First-principles data

formula, space group, system, method, remark, result, expt.
Cu1 Ni4 Y1, "P-6m2, No. 187", -, DFT-PBEsol, the magnetic order is undecided, largest atomic moment 0.12 μB; magnetisation 0.06 T; size of the spin polarisation at Fermi level 25 %; lead of parallel spins over the best other order 0.0 meV per magnetic atom, -
Ba2 O6 Sb1 Tl1, "C2/m, No. 12", -, DFT-r2SCAN, -, "lowest optical vibration at Γ 45 cm⁻¹; highest vibration at Γ, without the longitudinal shift 702 cm⁻¹", -
In1 Mg1 Pd1, "Pm, No. 6", -, r²SCAN+rVV10, -, calculated band gap 0.00 eV, -
Pd1 Pt1 Si1, "P-62m, No. 189", -, DFT-r2SCAN, -, density 12.67 g/cm³; energy above competing phases 13 meV/atom; cohesive energy 5.55 eV/atom; states at Fermi level 0.17 per eV per atom, -
HfSiC2, R3m, -1% uniaxial strain along [0001], HSE06@PBE, -, calculated smallest direct gap 2.182 eV, -
Li2SrCdAs2, Pmc21, -, DFT-r2SCAN, -, formation energy -0.89 eV per atom, -
Ca1 O3 Re1, "R-3, No. 148", -, DFT-r2SCAN, -, formation energy -2.19 eV per atom, -
I4 La4 O4 Te3, "P2, No. 3", -, r²SCAN+rVV10, -, volume 32.4 Å³ per atom, -
B4 Os2 Re2 Y1, "P-4, No. 81", -, DFT-PBE, -, volume 12.8 Å³ per atom, -
Li1 N4 Ti3, "Cmmm, No. 65", -, "PET-OMAD, quasi-harmonic to first order (on a structure that the potential relaxed and DFT didn't)", -, mean linear thermal expansion at 300 K by a learned potential 7.6 10⁻⁶/K; mean linear thermal expansion from 300 to 1000 K by a learned potential 9.3 10⁻⁶/K; mean Grüneisen parameter at 300 K by a learned potential 1.62; thermal expansion along a at 300 K by a learned potential 9.8 10⁻⁶/K; thermal expansion along b at 300 K by a learned potential 6.9 10⁻⁶/K; thermal expansion along c at 300 K by a learned potential 6.0 10⁻⁶/K, -
Au1 Cl2 Rb3, "P63/mcm, No. 193", -, r²SCAN+rVV10, -, formation energy -1.55 eV per atom, -
Co2 Sc1 Sn1, "Fm-3m, No. 225", -, PBEsol+DMFT at 600 K with a fixed double counting, -, "magnetic ions' share of the states at the poorer edge of the gap by DMFT, taken as 0 if there is no gap or a wide band sets it 0.0 %", -
ordered W0.5Mo0.5GeSi, "P4mm, No. 99", -, DFT-PBEsol, -, volume 14.1 Å³ per atom, -
Bi1 O3 Sb1, "F-43m, No. 216", -, r²SCAN+rVV10, -, "lowest optical vibration at Γ 43 cm⁻¹; highest vibration at Γ, with the longitudinal shift 750 cm⁻¹", -
C2 N2 S2 Zn1, "Fdd2, No. 43", -, DFT-r2SCAN, -, volume 28.1 Å³ per atom, -
S1 Se1 W1, "R3m, No. 160", "two-dimensional structure, 1 layer", PBE+D3(BJ), -, cleavage energy 0.59 J/m², -
Br2 Hf1 I2, "P2/c, No. 13", -, r²SCAN+rVV10, -, magnetic moment 0.00 μB per atom, -
hcp Zn, -, -, DFT-r2SCAN, -, volume 14.4 Å³ per atom, volume 15.21 Å³/atom (diffraction)
Bi3 I2 O4 Tl1, "Amm2, No. 38", "gap: HSE06, wavelength: 1550, thickness: 500", "an independent-particle absorption spectrum with spin-orbit coupling (PBE, with HSE06's shift)", -, calculated height of the onset of absorption above the band gap with spin-orbit coupling 0.40 eV; spread of the onset of absorption between polarisations with spin-orbit coupling 0.00 eV; absorption coefficient at 1550 nm with spin-orbit coupling 0.00 per μm; limiting solar efficiency of a film 500 nm thick with spin-orbit coupling 12.5 %; refractive index at 1550 nm with spin-orbit coupling 2.70; birefringence at 1550 nm with spin-orbit coupling 0.243, -
hexagonal La2O2S, -, at 8 GPa, DFT-PBEsol, -, lowest optical phonon at the zone centre (negative if imaginary) 115.5 cm⁻¹; mean lattice thermal conductivity at 300 K 20.81 W/(m K); lattice thermal conductivity across the c axis at 300 K 22.38 W/(m K); lattice thermal conductivity along the c axis at 300 K 17.65 W/(m K); mean lattice thermal conductivity at 300 K with a single isotope of each element 20.84 W/(m K), "La2O2S (hexagonal, P-3m1) at ambient pressure: thermal conductivity 0.05 W/(cm K), or 5 W/(m K) (single crystal)"
3R-CaSi2, "R-3m, No. 166", -2.4% uniaxial strain along [1-100], PET-OMat-S (machine-learned potential), -, volume 22.3 Å³ per atom, unstrained CaSi2 (P-3m1): volume 22.25 Å³/atom (diffraction)
ordered TaReSe0.5Te3.5, "P3m1, No. 156", at 3 GPa, optB88-vdW, -, density of states within about 0.4 eV of the Fermi level 0.704 states/eV per atom, -
CuAl, R-3m, -, r²SCAN+rVV10, -, density of states within about 0.2 eV of the Fermi level 0.294 states/eV per atom, -
Heusler Pd2ZrAl, -, -, DFT-r2SCAN, -, volume 16.6 Å³ per atom, -
rock-salt MgS, "Fm-3m, No. 225", +1% uniaxial strain along [001], DFT-PBEsol, -, longitudinal speed of sound in a polycrystal 7.447 km/s; transverse speed of sound in a polycrystal 4.492 km/s; elastic Debye temperature 569.8 K, -
scheelite-type SrZnF4, -, temperature: 300, DFT-r2SCAN, -, lattice thermal conductivity in its best direction at 300 K by the Boltzmann equation in r2SCAN 2.00 W/(m K); mean lattice thermal conductivity with one isotope of each element at 300 K by the Boltzmann equation in r2SCAN 1.91 W/(m K); share of the heat-carrying phonons' scattering that is by four-phonon collisions at 300 K by the Boltzmann equation in r2SCAN 18 %; free path beyond which half of the heat is carried at 300 K by the Boltzmann equation in r2SCAN 6.5 nm, -
Na1 Nb1 O2, "P63/mmc, No. 194", -, DFT-PBEsol, -, lowest optical phonon at the zone centre (negative if imaginary) 59.68 cm⁻¹; mean lattice thermal conductivity at 300 K 30.75 W/(m K); lattice thermal conductivity across the c axis at 300 K 41.60 W/(m K); lattice thermal conductivity along the c axis at 300 K 9.047 W/(m K); mean lattice thermal conductivity at 300 K with a single isotope of each element 30.77 W/(m K), -
Ag1 F4 In1, "I-4m2, No. 119", -, r²SCAN+rVV10, -, density 4.64 g/cm³; cohesive energy 3.77 eV/atom, -
Rb2Au2Cd, C2/c, -, DFT-r2SCAN, -, formation energy -0.27 eV per atom, -
cubic V3Si, -, at 9 GPa, DFT-PBE, -, volume 12.5 Å³ per atom, V3Si (Pm-3n) at ambient pressure: volume 13.15 Å³/atom (diffraction)
Ru1 Se1 V1, "F-43m, No. 216", -, DFT-r2SCAN, -, density 7.80 g/cm³; energy above competing phases 491 meV/atom; cohesive energy 4.71 eV/atom; states at Fermi level 0.59 per eV per atom, -
BaRu3C, Pm-3m, -, DFT-r2SCAN, -, density 9.71 g/cm³; cohesive energy 5.09 eV/atom; states at Fermi level 0.98 per eV per atom, -